With r²SCAN, we obtain for monoclinic Ba2Pd6Bi (C2/m) a volume per atom of 22 Å3/atom. Calculations on trigonal ordered Ga1.5Al1.5N2Sb (P3m1) with MACE-MPA-0 (machine-learned potential) yield a volume per atom of 16 Å3/atom. With LDA, we obtain for cubic indium(II) telluride (InTe) (Fm-3m) (-1.2% equibiaxial strain in (111)) a volume per atom of 28 Å3/atom. Experiment gives unstrained InTe (Fm-3m) a volume of 29.22 Å³/atom (diffraction). With r²SCAN, we obtain for monoclinic Ca2ScTaO6 (P21/c) a volume per atom of 12 Å3/atom. With GGA-PBEsol, we obtain for monoclinic Ca2MnBiO6 (C2/m) a volume per atom of 12 Å3/atom. Calculations on orthorhombic HfRhAu2 (Cmcm) with r²SCAN yield a volume per atom of 17 Å3/atom. Calculations on tetragonal Gd2CoAl4Pb2 (I4/mmm) with GGA-PBEsol yield a volume per atom of 21 Å3/atom. Calculations on SrZnGe2O6 (R-3) with rigid-ion Morse (force field) yield a volume per atom of 13 Å3/atom.